Calculated properties

SrPdO3 in Cmcm was studied in r2SCAN shifted to the HSE06 gap, where its refractive index along the a axis at 589 nm equals 3.02, its refractive index nb at 589 nm equals 2.66 and its index of refraction along c at a wavelength of 589 nm equals 3.29.
Within HSE12s, Zn5S3SeTe in R3m is found to have a calculated minimum direct band gap of 1.240 eV.
Within r2SCAN+SOC, monoclinic Ir3Ru3V2 in No. 6 is found to have an electronic density of states near the Fermi level (within about 0.4 eV) of 0.932 states/eV per atom.
Within r2SCAN+U, monoclinic O4TaV in No. 12 is found to have a C11 of 282 GPa, a C12 of 135 GPa, a C13 of 113 GPa, a C22 of 376 GPa, a C23 of 106 GPa and a C33 of 339 GPa.
Within r2SCAN+rVV10, Bi2CuTiS5 in Cmc21 is found to have a site-projected magnetic moment of Ti of 0.28 μ_B.
Within N12, orthorhombic SSeSn4Te2 in No. 65 (at 4 GPa) is found to have a calculated band-gap energy of 0.00 eV.
monoclinic CuFSe in No. 12 was studied in HSE06, where its calculated band-gap energy equals 0.26 eV.
tetragonal Al6NbV in No. 123 was studied in LDA, where its electronic density of states near the Fermi level (within about 0.2 eV) equals 0.201 states/eV per atom.
Within r2SCAN, AlAsO4 in Cmmm is found to have a bulk modulus B of 237 GPa. When AlAsO4 (trigonal, P3121) is measured, the bulk modulus is 36 GPa.
monoclinic AgGaSTe in No. 9 was studied in r2SCAN, where its calculated band-gap energy equals 1.06 eV.
Within r2SCAN with HSE06 band edges, 4H-SiC (0001) with a ScZn12 overlayer (remark: this method failed its lab check) is found to have a φBn of 1.53 eV and a φBp of 1.60 eV.
Within r2SCAN, hexagonal CGaNbZr in No. 187 is found to have a bulk modulus B of 164 GPa.
Within PBE0+SOC, rhombohedral AlBiCd2O6 in No. 146 is found to have a lowest zone-centre optic mode frequency (negative when imaginary) of 86.25 cm^-1.
Rb3AuF7 in P4/mbm was studied in r2SCAN, where its mean Bader atomic volume of rubidium equals 25.8 Å3, its mean Bader atomic volume of gold equals 12.8 Å3 and its mean Bader atomic volume of fluorine equals 15.9 Å3.
Within RPBE, cubic antimony sesquioxide in No. 227 (remark: it relaxed far from the starting structure) is found to have a calculated band-gap energy of 3.65 eV. Measurements on it find an optical gap of 4.0 eV (roughly, for indirect transitions, at an unstated temperature, by optical measurements).
Within a dielectric-dependent hybrid+SOC, the PbZr0.25Ti0.75O3/KNbO3 heterojunction on Ba0.5Pb0.5TiO3(001) (remark: this method failed a lab check: barrier for electrons) is found to have a conduction band offset Ec(KNbO3) − Ec(PbZr0.25Ti0.75O3) of -0.426 eV.
Within vdW-DF-cx, ZrMoO4 in I41/amd is found to have a formation energy per atom of -2.62 eV per atom.
tetragonal Fe5Pd in No. 123 was studied in r2SCAN, where its formation energy per atom equals -0.04 eV per atom.
Within PET-OMat-S (machine-learned potential), tetragonal GeSY in No. 139 is found to have a G_Hill of 50.01 GPa, a polycrystalline Young's modulus (Hill) of 122.2 GPa, a C11 of 161.7 GPa, a C12 of 54.18 GPa, a C13 of 25.51 GPa and a C33 of 132.2 GPa.
M'-LuTaO4 in P2/c was studied in PET-OMat-S (machine-learned potential), where its average lattice thermal conductivity at 300 K equals 5.429 W/(m·K) and its directionally averaged lattice thermal conductivity at 300 K without isotope scattering equals 5.432 W/(m·K).
Within r2SCAN+U, monoclinic LiMnO4Ti in No. 15 is found to have a volume of 10.6 A^3/atom.
rhombohedral Cl6LiNaSn2 in No. 146 was studied in PET-MAD-S 1.6 (machine-learned potential), where its lowest zone-centre optic mode frequency (negative when imaginary) equals 44.50 cm^-1.
Lu3Sb2Se in Immm was studied in r2SCAN, where its bulk modulus B equals 73 GPa.
Within r2SCAN, trigonal Mg2SeTe in No. 156 is found to have an a of 4.391 Å, a lattice parameter c of 7.136 Å, a mass density of 3.556 g cm⁻³, an average nearest-neighbor distance of 2.630 Å, a shortest Te–neighbor distance in the first coordination shell of 2.744 Å and a maximum distance from Te to its first-shell neighbors of 2.802 Å.
Within r2SCAN, Hf6Rh5Zn in Immm is found to have a Vzz(Zn) of -0.46 ×10²¹ V/m², a Zn-site field-gradient asymmetry parameter of 0.96, an absolute value of eQV_zz/h at the zinc nucleus of 1.34 MHz and a frequency of the uppermost Zn NQR line of 0.358 MHz.
Within r2SCAN, rutile niobium(IV) oxide is found to have a volume of 11.8 A^3/atom. As measured, NbO2 (I41/a) has a volume of 11.69 Å³/atom (diffraction).
tetragonal Al4Cu3PtY2 in No. 115 was studied in r2SCAN, where its (ρλ)_max (worst transport axis) equals 18.6 ×10⁻¹⁶ Ω m².
orthorhombic AuMg2Sr in No. 63 was studied in r2SCAN, where its unscreened Drude ħω_p equals 4.31 eV, its smallest eigenvalue of the unscreened plasma frequency tensor equals 3.70 eV, its energy of the lowest-lying plasmon equals 8.71 eV, its −ε1/ε2 at 633 nm equals 0.53, its solar absorptance at zero transmittance equals 32 % and its luminous transmittance of a 10 nm thick film equals 32 %.
orthorhombic Bi2Cs3Pb in No. 72 was studied in r2SCAN+rVV10, where its average Bader charge of Cs equals 0.67 e, its average Bader charge of Pb equals 0.11 e and its average Bader charge of Bi equals -1.05 e.
Within r2SCAN, cubic Eu4O19Re6 in No. 197 is found to have a Eu 5d projected DOS at the Fermi level (states/eV per Eu atom) of 0.050, a Eu 4f projected DOS at the Fermi level (states/eV per Eu atom) of 3.97, a Re 5d projected DOS at the Fermi level (states/eV per Re atom) of 0.64 and an O 2p projected DOS at the Fermi level (states/eV per O atom) of 0.13.
Within r2SCAN, cubic CoMnSiTi in No. 216 (at 300 K) is found to have a third- to second-order force ratio F3/F2 in percent at classical thermal displacements of 9, a % of heat-carrying phonon scattering from 4ph processes of 8 and an off-diagonal contribution to lattice thermal conductivity in percent of 0.00.
Within r2SCAN+rVV10, orthorhombic Br5CaCs2Li in No. 36 is found to have a Vzz(Li) of 0.105 ×10²¹ V/m², a Li-site field-gradient asymmetry parameter of 0.58, an absolute value of eQV_zz/h at the lithium nucleus of 0.102 MHz, a frequency of the uppermost Li NQR line of 0.054 MHz, a Vzz(Ca) of -1.56 ×10²¹ V/m² and a Ca-site field-gradient asymmetry parameter of 0.99.